DFT results

| crystal | space group | functional | remark | result | measured |
|---|---|---|---|---|---|
| La2TiO3S2 | Cm | G0W0 with the Bethe-Salpeter equation (from r²SCAN) | estimated for the indirect exciton, with the direct one at 3.16 eV | computed optical gap by G0W0 and the Bethe-Salpeter equation 3.01 eV | - |
| Rb2TiO3 | Cmcm | G0W0 with the Bethe-Salpeter equation (from r²SCAN) | - | computed optical gap by G0W0 and the Bethe-Salpeter equation 4.50 eV; energy of the lowest direct exciton by G0W0 and the Bethe-Salpeter equation 4.50 eV; computed binding energy of the exciton that the optical gap counts 1.54 eV | - |
| Rb3Ga4AsBr12 | I23 | G0W0 with the Bethe-Salpeter equation (from r²SCAN) | - | computed optical gap by G0W0 and the Bethe-Salpeter equation 4.69 eV; energy of the lowest direct exciton by G0W0 and the Bethe-Salpeter equation 4.69 eV; computed binding energy of the exciton that the optical gap counts 0.78 eV | - |
| NaPF6 | R-3 | G0W0 with the Bethe-Salpeter equation (from r²SCAN) | - | computed optical gap by G0W0 and the Bethe-Salpeter equation 11.09 eV; energy of the lowest direct exciton by G0W0 and the Bethe-Salpeter equation 11.17 eV; computed binding energy of the exciton that the optical gap counts 2.56 eV | - |
| RbMgP | P4/nmm | G0W0 with the Bethe-Salpeter equation (from r²SCAN) | - | computed optical gap by G0W0 and the Bethe-Salpeter equation 2.64 eV; energy of the lowest direct exciton by G0W0 and the Bethe-Salpeter equation 2.72 eV; computed binding energy of the exciton that the optical gap counts 0.18 eV | - |
| Li2CaGeO4 | I-42m | G0W0 with the Bethe-Salpeter equation (from r²SCAN) | - | computed optical gap by G0W0 and the Bethe-Salpeter equation 6.70 eV; energy of the lowest direct exciton by G0W0 and the Bethe-Salpeter equation 6.75 eV; computed binding energy of the exciton that the optical gap counts 0.63 eV | - |
| tetragonal Na3PS4 | P-42_1c | G0W0 with the Bethe-Salpeter equation (from r²SCAN) | - | computed optical gap by G0W0 and the Bethe-Salpeter equation 3.96 eV; energy of the lowest direct exciton by G0W0 and the Bethe-Salpeter equation 3.96 eV; computed binding energy of the exciton that the optical gap counts 0.52 eV | band gap 4.05 eV (powder, UV-vis diffuse reflectance) |
| Cs2NiF6 | Fm-3m | G0W0 with the Bethe-Salpeter equation (from r²SCAN) | estimated for the indirect exciton, with the direct one at 1.36 eV | computed optical gap by G0W0 and the Bethe-Salpeter equation 1.25 eV | - |
| K2NaAlH6 | Fm-3m | G0W0 with the Bethe-Salpeter equation (from r²SCAN) | estimated for the indirect exciton, with the direct one at 4.98 eV | computed optical gap by G0W0 and the Bethe-Salpeter equation 4.56 eV | - |
| KLiZnS2 | I-4m2 | G0W0 with the Bethe-Salpeter equation (from r²SCAN) | - | computed optical gap by G0W0 and the Bethe-Salpeter equation 4.17 eV; energy of the lowest direct exciton by G0W0 and the Bethe-Salpeter equation 4.23 eV; computed binding energy of the exciton that the optical gap counts 0.25 eV | - |
| KZnP | P6_3/mmc | G0W0 with the Wannier-Mott model (from r²SCAN) | with the Wannier-Mott model standing in for that equation | computed optical gap by G0W0 and the Bethe-Salpeter equation 1.85 eV | - |